Simulation summary

compound & symmetry & experimental value & theory & result \\
\hline
Mg-Ag-Sn compound Mg$_2$Ag$_5$Sn & I4/mmm & - & r2SCAN meta-GGA & hull distance 45 meV per atom; cohesive energy per atom 2.71 eV/atom; total DOS at the Fermi energy 0.28 per eV per atom; band-structure Sommerfeld coefficient γ$_{band}$ 5.20 mJ/(mol K²); calculated density 7.95 g cm⁻³; ΔH$_f$ (incl. SOC) -0.082 eV/atom \\
Y-Ga-Al compound Y$_2$Ga$_2$Al & C2/m & - & r2SCAN meta-GGA & hull distance 14 meV per atom; cohesive energy per atom 4.20 eV/atom; total DOS at the Fermi energy 0.47 per eV per atom; band-structure Sommerfeld coefficient γ$_{band}$ 5.60 mJ/(mol K²); calculated density 5.26 g cm⁻³ \\
zirconium tin antimonide Zr$_{10}$Sn$_3$Sb$_3$ & P-62m & - & r2SCAN meta-GGA & hull distance 10 meV per atom; cohesive energy per atom 5.36 eV/atom; total DOS at the Fermi energy 0.61 per eV per atom; band-structure Sommerfeld coefficient γ$_{band}$ 23.0 mJ/(mol K²); calculated density 7.49 g cm⁻³; ΔH$_f$ (incl. SOC) -0.713 eV/atom \\
trizinc diantimonide (Zn3Sb2) & C2/m & Zn3Sb2 (orthorhombic): density 6.33 g/cm³; Zn3Sb2 (phase not stated): formation enthalpy -30.5 kJ/mol, or -0.0632 eV/atom (298 K) & r2SCAN+rVV10 & hull distance 23 meV per atom; cohesive energy per atom 2.15 eV/atom; total DOS at the Fermi energy 0.011 per eV per atom; band-structure Sommerfeld coefficient γ$_{band}$ 0.15 mJ/(mol K²); calculated density 5.91 g cm⁻³; ΔH$_f$ (incl. SOC) -0.020 eV/atom \\
scandium chromium indium carbide Sc$_2$Cr$_4$In$_3$C$_3$ & C2/c & - & r2SCAN meta-GGA & hull distance 0.0 meV per atom; cohesive energy per atom 4.62 eV/atom; total DOS at the Fermi energy 0.29 per eV per atom; band-structure Sommerfeld coefficient γ$_{band}$ 8.0 mJ/(mol K²); calculated density 6.42 g cm⁻³ \\
Fe-Ni-Rh compound Fe$_2$NiRh$_5$ & I4/mmm & - & r2SCAN meta-GGA & hull distance 42 meV per atom; cohesive energy per atom 5.23 eV/atom; total DOS at the Fermi energy 0.97 per eV per atom; band-structure Sommerfeld coefficient γ$_{band}$ 18.24 mJ/(mol K²); calculated density 10.79 g cm⁻³ \\
Ba$_2$AsSe$_5$ & Cm & - & r2SCAN+rVV10 & hull distance 120 meV per atom; cohesive energy per atom 3.82 eV/atom; total DOS at the Fermi energy 0.21 per eV per atom; band-structure Sommerfeld coefficient γ$_{band}$ 4.00 mJ/(mol K²); calculated density 5.15 g cm⁻³ \\
Nb$_2$WTe$_4$Se$_2$ & R3m & - & r2SCAN+rVV10 & hull distance 80 meV per atom; cohesive energy per atom 4.64 eV/atom; total DOS at the Fermi energy 0.30 per eV per atom; band-structure Sommerfeld coefficient γ$_{band}$ 6.30 mJ/(mol K²); calculated density 7.65 g cm⁻³; ΔH$_f$ (incl. SOC) -0.479 eV/atom \\
Fe-Rh-Au compound FeRhAu & Cmcm & - & r2SCAN meta-GGA & hull distance 107 meV per atom; cohesive energy per atom 4.56 eV/atom; total DOS at the Fermi energy 0.46 per eV per atom; band-structure Sommerfeld coefficient γ$_{band}$ 3.24 mJ/(mol K²); calculated density 13.34 g cm⁻³; ΔH$_f$ (incl. SOC) -0.064 eV/atom \\
lanthanum copper phosphide LaCu$_4$P$_2$ & R-3m & - & r2SCAN meta-GGA & hull distance 25 meV per atom; cohesive energy per atom 4.33 eV/atom; total DOS at the Fermi energy 0.17 per eV per atom; band-structure Sommerfeld coefficient γ$_{band}$ 2.80 mJ/(mol K²); calculated density 7.06 g cm⁻³ \\
Ta-W compound Ta$_8$W & I4/mmm & - & r2SCAN meta-GGA & hull distance 12 meV per atom; cohesive energy per atom 7.98 eV/atom; total DOS at the Fermi energy 1.09 per eV per atom; band-structure Sommerfeld coefficient γ$_{band}$ 23.13 mJ/(mol K²); calculated density 16.94 g cm⁻³; ΔH$_f$ (incl. SOC) -0.021 eV/atom \\
Sc-Mn-In compound Sc$_6$Mn$_2$In & Immm & - & r2SCAN meta-GGA & hull distance 62 meV per atom; cohesive energy per atom 3.82 eV/atom; total DOS at the Fermi energy 0.87 per eV per atom; band-structure Sommerfeld coefficient γ$_{band}$ 18.45 mJ/(mol K²); calculated density 4.17 g cm⁻³ \\
Pd$_7$SnSb$_2$Te$_2$ & I4/mmm & - & r2SCAN meta-GGA & hull distance 36 meV per atom; cohesive energy per atom 3.87 eV/atom; total DOS at the Fermi energy 0.36 per eV per atom; band-structure Sommerfeld coefficient γ$_{band}$ 10.1 mJ/(mol K²); calculated density 9.15 g cm⁻³; ΔH$_f$ (incl. SOC) -0.399 eV/atom \\
Mg-In-Al compound Mg$_9$InAl$_2$ & P4/mmm & - & r2SCAN meta-GGA & hull distance 17 meV per atom; cohesive energy per atom 2.11 eV/atom; total DOS at the Fermi energy 0.40 per eV per atom; band-structure Sommerfeld coefficient γ$_{band}$ 11.3 mJ/(mol K²); calculated density 2.53 g cm⁻³ \\
Sc-Rh-Cu compound Sc$_6$Rh$_5$Cu & Immm & - & r2SCAN meta-GGA & hull distance 14 meV per atom; cohesive energy per atom 5.53 eV/atom; total DOS at the Fermi energy 0.49 per eV per atom; band-structure Sommerfeld coefficient γ$_{band}$ 13.9 mJ/(mol K²); calculated density 7.06 g cm⁻³ \\
NaCl-type zirconium monophosphide (ZrP) & - & density 5.43 g/cm³ (α, X-ray) & r2SCAN meta-GGA & hull distance 44 meV per atom; cohesive energy per atom 6.05 eV/atom; total DOS at the Fermi energy 0.45 per eV per atom; band-structure Sommerfeld coefficient γ$_{band}$ 2.14 mJ/(mol K²); calculated density 5.48 g cm⁻³ \\
tin(II) selenide (SnSe) & P6$_3$/mmc & SnSe (Pnma): cohesive energy 619 kJ/mol (heats of formation), formation enthalpy -83.27 kJ/mol, or -0.4315 eV/atom (298 K, Knudsen effusion mass spectrometry); SnSe (orthorhombic distorted rock salt, Pnma): density 6.18 g/cm³ (300 K) & r2SCAN+rVV10 & hull distance 117 meV per atom; cohesive energy per atom 3.45 eV/atom; total DOS at the Fermi energy 0.17 per eV per atom; band-structure Sommerfeld coefficient γ$_{band}$ 0.82 mJ/(mol K²); calculated density 6.05 g cm⁻³; ΔH$_f$ (incl. SOC) -0.351 eV/atom \\
Mo-Mn-Zn compound MoMn$_4$Zn & F-43m & - & r2SCAN meta-GGA & hull distance 241 meV per atom; cohesive energy per atom 3.14 eV/atom; total DOS at the Fermi energy 0.77 per eV per atom; band-structure Sommerfeld coefficient γ$_{band}$ 10.86 mJ/(mol K²); calculated density 8.18 g cm⁻³ \\
Mo$_2$AsP$_3$ & Cm & - & r2SCAN meta-GGA & hull distance 31 meV per atom; cohesive energy per atom 4.53 eV/atom; total DOS at the Fermi energy 0.17 per eV per atom; band-structure Sommerfeld coefficient γ$_{band}$ 2.34 mJ/(mol K²); calculated density 6.51 g cm⁻³ \\
cesium indium chloride Cs$_3$In$_2$Cl$_6$ & I4/mmm & - & r2SCAN+rVV10 & hull distance 64 meV per atom; cohesive energy per atom 3.23 eV/atom; total DOS at the Fermi energy 0.10 per eV per atom; band-structure Sommerfeld coefficient γ$_{band}$ 2.6 mJ/(mol K²); calculated density 3.81 g cm⁻³ \\
scandium titanium indium carbide Sc$_2$Ti$_4$In$_3$C$_3$ & C2/c & - & r2SCAN meta-GGA & hull distance 56 meV per atom; cohesive energy per atom 5.48 eV/atom; total DOS at the Fermi energy 0.44 per eV per atom; band-structure Sommerfeld coefficient γ$_{band}$ 12.6 mJ/(mol K²); calculated density 5.72 g cm⁻³ \\
Sc-Ir-Zn compound Sc$_3$IrZn$_8$ & R3m & - & r2SCAN meta-GGA & hull distance 52 meV per atom; cohesive energy per atom 2.99 eV/atom; total DOS at the Fermi energy 0.36 per eV per atom; band-structure Sommerfeld coefficient γ$_{band}$ 10.3 mJ/(mol K²); calculated density 7.62 g cm⁻³; ΔH$_f$ (incl. SOC) -0.408 eV/atom \\
LaY$_2$RhPd$_2$Sn$_3$ & Amm2 & - & r2SCAN meta-GGA & hull distance 15 meV per atom; cohesive energy per atom 4.93 eV/atom; total DOS at the Fermi energy 0.42 per eV per atom; band-structure Sommerfeld coefficient γ$_{band}$ 8.91 mJ/(mol K²); calculated density 8.20 g cm⁻³; ΔH$_f$ (incl. SOC) -0.979 eV/atom \\
Ce-Pt-Al compound CePtAl$_5$ & P4/mmm & - & r2SCAN meta-GGA & hull distance 47 meV per atom; cohesive energy per atom 4.61 eV/atom; total DOS at the Fermi energy 0.45 per eV per atom; band-structure Sommerfeld coefficient γ$_{band}$ 7.35 mJ/(mol K²); calculated density 5.95 g cm⁻³; ΔH$_f$ (incl. SOC) -0.666 eV/atom \\
lanthanum cobalt antimonide LaCoSb$_3$ & Pbcm & - & r2SCAN meta-GGA & hull distance 59 meV per atom; cohesive energy per atom 3.89 eV/atom; total DOS at the Fermi energy 0.40 per eV per atom; band-structure Sommerfeld coefficient γ$_{band}$ 4.70 mJ/(mol K²); calculated density 7.56 g cm⁻³; ΔH$_f$ (incl. SOC) -0.630 eV/atom \\
YMg$_2$GeN & P4/mmm & - & r2SCAN meta-GGA & hull distance 76 meV per atom; cohesive energy per atom 4.16 eV/atom; total DOS at the Fermi energy 0.03 per eV per atom; band-structure Sommerfeld coefficient γ$_{band}$ 0.40 mJ/(mol K²); calculated density 4.35 g cm⁻³ \\
Y10RuGa3 & P63/mmc & - & r2SCAN meta-GGA & hull distance 39 meV per atom; cohesive energy per atom 4.40 eV/atom; total DOS at the Fermi energy 0.84 per eV per atom; band-structure Sommerfeld coefficient γ$_{band}$ 27.7 mJ/(mol K²); calculated density 5.27 g cm⁻³ \\
lanthanum hafnium nickel silicide LaHfNi$_2$Si$_2$ & P-3m1 & - & r2SCAN meta-GGA & hull distance 4 meV per atom; cohesive energy per atom 5.65 eV/atom; total DOS at the Fermi energy 0.52 per eV per atom; band-structure Sommerfeld coefficient γ$_{band}$ 7.32 mJ/(mol K²); calculated density 7.73 g cm⁻³; ΔH$_f$ (incl. SOC) -0.833 eV/atom \\
AgAu3InGa & P21/m & - & r2SCAN meta-GGA & hull distance 74 meV per atom; cohesive energy per atom 3.18 eV/atom; total DOS at the Fermi energy 0.26 per eV per atom; band-structure Sommerfeld coefficient γ$_{band}$ 3.60 mJ/(mol K²); calculated density 13.4 g cm⁻³; ΔH$_f$ (incl. SOC) -0.120 eV/atom \\
lanthanum copper silicide La$_2$Cu$_5$Si$_3$ & Ibam & - & r2SCAN meta-GGA & hull distance 41 meV per atom; cohesive energy per atom 4.61 eV/atom; total DOS at the Fermi energy 0.51 per eV per atom; band-structure Sommerfeld coefficient γ$_{band}$ 12.0 mJ/(mol K²); calculated density 6.60 g cm⁻³ \\
Zr-Ni-Pt-Zn compound ZrNiPtZn & F-43m & - & r2SCAN meta-GGA & hull distance 82 meV per atom; cohesive energy per atom 5.03 eV/atom; total DOS at the Fermi energy 0.40 per eV per atom; band-structure Sommerfeld coefficient γ$_{band}$ 3.80 mJ/(mol K²); calculated density 11.11 g cm⁻³; ΔH$_f$ (incl. SOC) -0.647 eV/atom \\
AgCrZrS4 & P21/m & - & r2SCAN meta-GGA & hull distance 73 meV per atom; cohesive energy per atom 4.53 eV/atom; total DOS at the Fermi energy 0.30 per eV per atom; band-structure Sommerfeld coefficient γ$_{band}$ 4.90 mJ/(mol K²); calculated density 4.45 g cm⁻³ \\